Compound	Space group	System	Functional	Remark	Highest phonon wavenumber at q = 0 (without LO–TO splitting) [1/cm]	experimental value
In2GeTe	#122	-	r2SCAN+rVV10	without LO-TO splitting	247	-
ordered Mg0.5Zn0.5Te	#160	-	r2SCAN+rVV10	without LO-TO splitting	270	-
In2AlP2As	#119	at 1 GPa	DFT (PBEsol)	without LO-TO splitting	404	-
Sc6PtAl2	P-62m	-	DFT (PBEsol)	without LO-TO splitting	263	-
Ti2ZrVGe2	#115	-1% biaxial strain in the (001) plane	PET-OMat-S (machine-learned potential)	without LO-TO splitting	329	-
tin sesquioxide	#12	-2% biaxial strain in the (001) plane	HSE06+D3(BJ)	without LO-TO splitting	709	-
ordered In0.25Ga0.75P0.5Sb0.5	#160	-	r2SCAN meta-GGA	without LO-TO splitting	356	-
AgGaSnO4	I-4	-	r2SCAN meta-GGA	without LO-TO splitting	772	-
α-yttrium disilicate	-	-	r2SCAN meta-GGA	without LO-TO splitting	1041	-
chalcopyrite copper aluminum disulfide	-	+1% uniaxial strain along [001]	r2SCAN+D3(BJ)	without LO-TO splitting	451	unstrained CuAlS2 (I-42d): highest zone-centre phonon = 446 cm⁻¹ (single crystal, 300 K, Raman scattering)
Re2MoS4Se2	P-6m2	-	HSE06+D3(BJ)	doubtful; without LO-TO splitting	405	-
CrMn2Ni	#225	-	MACE-MPA-0 (machine-learned potential)	without LO-TO splitting	230	-